| Compound | Symmetry | System | Theory | Remark | Result |
|---|---|---|---|---|---|
| C₆H₁₄O₄N₄S | C2/c | - | r²SCAN+rVV10 | - | bulk modulus 20 GPa |
| NaErO₂ | C2/c | vacant oxygen site, Wyck. 8f, x/a = 0.21, y/b = 0.44, z/c = 0.21 | r²SCAN with HSE06 band edges | 4f levels left out | transition level above valence band (+2/+1) 2.68 eV; transition level below conduction band (+2/+1) 3.19 eV; transition level above valence band (+1/0) 4.14 eV; transition level below conduction band (+1/0) 1.73 eV |
| CaAl2S4 | Fddd | - | an estimate of Ce³⁺'s light (r²SCAN+U ΔSCF and a learned potential's force constants, scaled to measurement) | - | estimated energy of Ce³⁺'s 5d-4f emission 2.90 eV |
| FeAlF6 | R-3 | temperature: 300 | Boltzmann equation in the hybrid HSE06 | without scattering by spins | mean lattice thermal conductivity at 300 K by the Boltzmann equation in HSE06 6.74 W/(m K); lattice thermal conductivity in its worst direction at 300 K by the Boltzmann equation in HSE06 6.30 W/(m K); ratio of the best direction's lattice thermal conductivity to the worst's at 300 K by the Boltzmann equation in HSE06 1.21 |
| spodiosite-type Ca₂(AsO₄)Cl | - | calculated at 600 K | DFT (r2SCAN) | - | median free path (heat carriers) 3.5 nm; median speed (heat carriers) 2.6 km/s; median lifetime (heat carriers) 1.4 ps |
| Rb₅PuO₄ | P-1 | - | r²SCAN+rVV10 | - | electrons per atom (filled shells, O 2p) 5.0; band centre from the valence band top (filled shells, O 2p) -2.73 eV |
| BaCuCmO₂(BO₃) | P4bm | - | DFT (r2SCAN) | - | electron effective mass 1.00 m_e |
| BaAl(BO3)F2 | P-62c | (10-12) surface, ending in F (out of OF) over O (out of OF) and F, from the bulk band edges | DFT (r2SCAN) | - | surface ionization energy 7.91 eV |